Within r²SCAN, hexagonal CuH (copper hydride) (P63mc) is found to have a shear modulus of a randomly oriented polycrystal of 36.9 GPa, an E_iso of 100 GPa, an elastic modulus C12 of 93.4 GPa, an elastic modulus C13 of 95.6 GPa, an elastic modulus C33 of 169 GPa and an elastic modulus C44 of 37.7 GPa.
Within BLYP, gamma-Ni2SiO4 is found to have a shear modulus of a randomly oriented polycrystal of 85.1 GPa, an E_iso of 221 GPa, an isotropic transverse contraction ratio of 0.299, an elastic modulus C11 of 294 GPa, an elastic modulus C12 of 127 GPa and an elastic modulus C13 of 127 GPa. Experiment gives it a shear modulus of 106 GPa (spinel, single crystal, 298 K), a C11 of 366 GPa (spinel, single crystal, 298 K) and a C12 of 155 GPa (single crystal, 293 K, Brillouin spectroscopy). Experiment gives Ni2SiO4 (olivine, Pnma) a Poisson's ratio of 0.29 (single crystal, 298 K, Hill average of single-crystal constants, Brillouin scattering).
cubic YB6 (yttrium boride) (Pm-3m) was studied in optB86b-vdW, where its shear modulus of a randomly oriented polycrystal equals 75.7 GPa, its E_iso equals 198 GPa, its isotropic transverse contraction ratio equals 0.306 and its elastic modulus C11 equals 455 GPa. As measured, it has a Young's modulus of 383 GPa.
orthorhombic PbBi2S4 (lead bismuth sulfide) (Pnma) was studied in r²SCAN, where its shear modulus of a randomly oriented polycrystal equals 19.5 GPa, its E_iso equals 49.1 GPa, its isotropic transverse contraction ratio equals 0.261, its elastic modulus C11 equals 43.6 GPa, its elastic modulus C13 equals 5.8 GPa and its elastic modulus C33 equals 80.6 GPa.
Within HSE06+D3, rhombohedral V2O3 is found to have a shear modulus of a randomly oriented polycrystal of 99.1 GPa, an E_iso of 261 GPa, an isotropic transverse contraction ratio of 0.317, an elastic modulus C11 of 366 GPa, an elastic modulus C12 of 164 GPa and an elastic modulus C13 of 180 GPa. Experimentally, it has a shear modulus of 80.18 GPa (α-Al2O3 type (trigonal), single crystal, 273 K, Hill average, ultrasonic pulse), a Poisson's ratio of 0.294 (α-Al2O3 type (trigonal), single crystal, 298 K, Hill average, ultrasonic pulse), a C11 of 216 GPa (trigonal, single crystal, 293 K, ultrasonic), a C12 of 71 GPa (trigonal, single crystal, 293 K, ultrasonic) and a C13 of 150 GPa (high-temperature metallic phase, 273 K).
Within r²SCAN+D3, cubic perovskite KMnF3 (Pm-3m) is found to have a shear modulus of a randomly oriented polycrystal of 31.6 GPa, an E_iso of 82.5 GPa, an isotropic transverse contraction ratio of 0.307, an elastic modulus C11 of 130 GPa, an elastic modulus C12 of 42.0 GPa and an elastic modulus C13 of 42.0 GPa. Experiment gives it a shear modulus of 30.96 GPa (perovskite, single crystal, 298 K, Hill average of single-crystal constants, ultrasonic pulse), a Poisson's ratio of 0.294 (perovskite, single crystal, 298 K, Hill average of single-crystal constants, ultrasonic pulse), a C11 of 114.6 GPa (perovskite, single crystal, 298 K, Brillouin light scattering) and a C12 of 39.7 GPa (perovskite, 293 K, sound velocity).
Within GGA-PBE, hexagonal Mn3Sn intermetallic (P63/mmc) is found to have a shear modulus of a randomly oriented polycrystal of 54.2 GPa, an E_iso of 140 GPa, an isotropic transverse contraction ratio of 0.288, an elastic modulus C11 of 210 GPa, an elastic modulus C12 of 77.1 GPa and an elastic modulus C13 of 49.1 GPa. In the lab, Mn3Sn (P63/mmc) shows a C13 of 18.1 GPa (hexagonal kagome, antiferromagnetic, single crystal, 300 K, resonant ultrasound spectroscopy).
hexagonal La2O3 (P-3m1) was studied in RPBE, where its shear modulus of a randomly oriented polycrystal equals 29.9 GPa, its E_iso equals 82.0 GPa, its isotropic transverse contraction ratio equals 0.370, its elastic modulus C11 equals 182 GPa, its elastic modulus C12 equals 108 GPa and its elastic modulus C13 equals 70.6 GPa.
monoclinic NbSe3 (niobium selenide) (P21/m) was studied in HSEsol (remark: perhaps far from converged in the k-mesh), where its shear modulus of a randomly oriented polycrystal equals 23.6 GPa, its E_iso equals 57.7 GPa, its isotropic transverse contraction ratio equals 0.223, its elastic modulus C11 equals 34.0 GPa, its elastic modulus C12 equals 9.8 GPa and its elastic modulus C13 equals 18.7 GPa. As measured, it has a Young's modulus of 250 GPa (298 K, along chain axis, vibrating reed).
rock salt RbBr was studied in GGA-PBEsol, where its shear modulus of a randomly oriented polycrystal equals 6.95 GPa, its E_iso equals 17.9 GPa, its isotropic transverse contraction ratio equals 0.286, its elastic modulus C11 equals 33.4 GPa, its elastic modulus C12 equals 4.2 GPa and its elastic modulus C13 equals 4.2 GPa. Experimentally, it has a shear modulus of 6.46 GPa (NaCl structure, polycrystal, 298 K, Voigt-Reuss-Hill average of single-crystal constants, from single-crystal elastic constants), a Young's modulus of 17 GPa (polycrystal, 298 K), a Poisson's ratio of 0.298 (isotropic average of measured elastic constants), a C11 of 38.63 GPa (4.2 K) and a C12 of 4.71 GPa (single crystal, 220 K).
Within revTPSS, orthorhombic MgIn2S4 (magnesium indium sulfide) (Imma) is found to have a shear modulus of a randomly oriented polycrystal of 25.8 GPa, an E_iso of 68.8 GPa and an isotropic transverse contraction ratio of 0.336.
Within rev-vdW-DF2, cubic NH4Cl (P-43m) is found to have a shear modulus of a randomly oriented polycrystal of 14.9 GPa, an E_iso of 37.6 GPa, an isotropic transverse contraction ratio of 0.262, an elastic modulus C11 of 46.8 GPa, an elastic modulus C12 of 16.2 GPa and an elastic modulus C13 of 16.2 GPa.